compound, symmetry, case, functional, remark, result, observed
Sc3Rh2Ir, P-3m1, -, "phonons alone in r2SCAN, at 300 K", -, mean free path of electrons at 300 K in r2SCAN 49.2 nm, -
ferroelectric NaNO₂, -, -, r2SCAN, doubtful, lattice constant a 3.457 Å; shortest distance from Na to its first shell of neighbours 2.425 Å, "a = 3.518, b = 5.382, c = 5.535 Å (120 K, on the paper's own axes)"
X2-Sc₂SiO₅, C2/c, -, r2SCAN, -, hole self-trapping energy 0.93 eV; depth of the self-trapped hole's level 2.34 eV, -
wurtzite MgTe, -, -, PBEsol, -, hole mass (harmonic mean over directions) 0.444 m_e, -
hexagonal close-packed Ti, -, "-2.4% biaxial strain in the (0001) plane, other dimensions held", SevenNet-l3i5 (machine-learned potential), without LO-TO splitting, highest zone-center phonon frequency 103 cm-1, -
ScAl₂N₃, P3m1, -, PBEsol, -, lattice constant a 3.192 Å; lattice constant c 7.947 Å; density 3.337 g/cm³; mean distance to the nearest neighbour 1.925 Å; shortest distance from N to its first shell of neighbours 1.894 Å; longest distance from N to its first shell of neighbours 2.126 Å, -
BaMg₃Pd₂, P6/mmm, -, PBEsol, -, net magnetic moment 0.0 μB/atom, -
ScGaN₂, P4̄m2, -, PBEsol on HSE06 bands+SOC, -, electron mobility at 300 K (mean over directions) 606.9 cm²/(V s); electron mobility at 300 K (in the basal plane) 672.3 cm²/(V s); electron mobility at 300 K (along c) 476.1 cm²/(V s), -
WMo₂Ru, Fm3̄m, -, PBEsol, -, elastic constant C44 118.1 GPa; Poisson's ratio (Hill average) 0.353; longitudinal speed of sound in a polycrystal 5.702 km/s; transverse speed of sound in a polycrystal 2.720 km/s; elastic Debye temperature 368.9 K, -
PrH2F, I4/mmm, -, r2SCAN, -, formation energy -1.7 eV/atom, -
Pb₃O₂Se, C2/m, -, HSE06, -, calculated least direct gap 0.30 eV, -
rock salt LaTe, Fm3̄m, -4.5% biaxial strain in the (111) plane, PBEsol, -, lowest optical phonon at the zone centre (negative if imaginary) 156.2 cm⁻¹; resistivity from phonons at 300 K (in the basal plane) 19.07 μΩ cm; resistivity from phonons at 300 K (along c) 19.71 μΩ cm; electron-phonon coupling constant λ 0.321; electrons' mean free path at 300 K 7.788 nm, "unstrained LaTe (NaCl type, Fm-3m): resistivity 50 μΩ cm"
AlVO₄, P2/c, -, HSE06, -, calculated least direct gap 2.86 eV, -
2H-AlN, -, at 2.5 GPa, PBEsol, -, static dielectric constant 9, "AlN (2H, P63mc) at ambient pressure: static permittivity 8.5"
InGaN₂, P3m1, "+2% biaxial strain in the (10-10) plane, other dimensions held", GLLB-SC, -, calculated band gap 0.7 eV, "In0.5Ga0.5N (alloy, wurtzite, P63mc): band gap 1.75 eV (film, 295 K, optical absorption)"
rock salt SrSe, Fm3̄m, -, PBEsol, without LO-TO splitting, highest zone-center phonon frequency 137 cm-1, zone-centre TO phonon 141 cm⁻¹
W₂TcAsSe₅, Cm, -, optB86b-vdW, -, formation energy -0.4 eV/atom, -
BeF₂, Fm3̄m, -, PBE, -, mean electronic relative permittivity 2.541; long-wavelength refractive index (mean over directions) 1.594; birefringence (extraordinary less ordinary index) 0.000, BeF2 (amorphous): refractive index 1.275 (at 589 nm)
Co₂VAl, Fm3̄m, -, r2SCAN+rVV10, -, formation energy -0.4 eV/atom, -
hexagonal close-packed Y, -, +1.5% biaxial strain in the (0001) plane, r2SCAN, -, phonon-limited resistivity at 300 K 54 μΩ cm, unstrained Y (P63/mmc): resistivity 57 μΩ cm (298 K)
LaRhSb, Pnma, -, "PBEsol, Reuss's bound at 300 K", -, Reuss bulk modulus at 300 K by PBEsol 99.7 GPa, -
CsRbO, R3m, -, r2SCAN+rVV10, -, formation energy -1.1 eV/atom, -
Na2CrTiN4, I-4, -, r2SCAN, -, density 3.07 g/cm³; cohesive energy 4.46 eV/atom, -
Ti₄MoTe₄, I4/m, -, PBEsol, -, formation energy -0.7 eV/atom, -
K₂PtS₂, Immm, -, "PBEsol, on the structure from r2SCAN+rVV10", -, electronic permittivity in PBEsol 5.54, -
CuAl2, P-3m1, -, r2SCAN, doubtful, mean Fermi velocity 9.605 10⁵ m/s, -
LuAlB2O6, C2/c, -, DD-r2SCANH with spin-orbit coupling, -, excess of the least direct gap over the band gap by DD-r2SCANH 0.09 eV, -
1T-SnS₂, -, -1% biaxial strain in the (0001) plane, PBE+D3(BJ), -, "elastic constant C33 31.08 GPa; elastic constant C44 10.41 GPa; energy relative to the unstrained cell 2.209 meV/atom; mean in-plane stress, positive in tension -1.549 GPa; Poisson's ratio (Hill average) 0.242", "unstrained SnS2 (2H (also labelled 1T), trigonal berndtite, P-3m1): C33 39 GPa (single crystal, 295 K, rho*v_L^2 from time-domain Brillouin scattering velocity)"
FrCuF₃, C2/c, -, r2SCAN, -, volume 18 Å³/atom, -
Ca₂AuSb, Fm3̄m, -, HSE06 with spin-orbit coupling, -, band gap by HSE06 with spin-orbit coupling 0.11 eV; inversion energy by HSE06 (negative if inverted) 0.11 eV, -
LaScSb₂, R3̄m, -, r2SCAN, -, ratio of the density of states at the Fermi level to its mean on the emptier side 0.30; mean density of states on the emptier side 0.43 per eV per atom, -
BPS₃, P2₁3, -, r2SCAN+rVV10, -, density 1.96 g/cm³; cohesive energy 4.13 eV/atom, -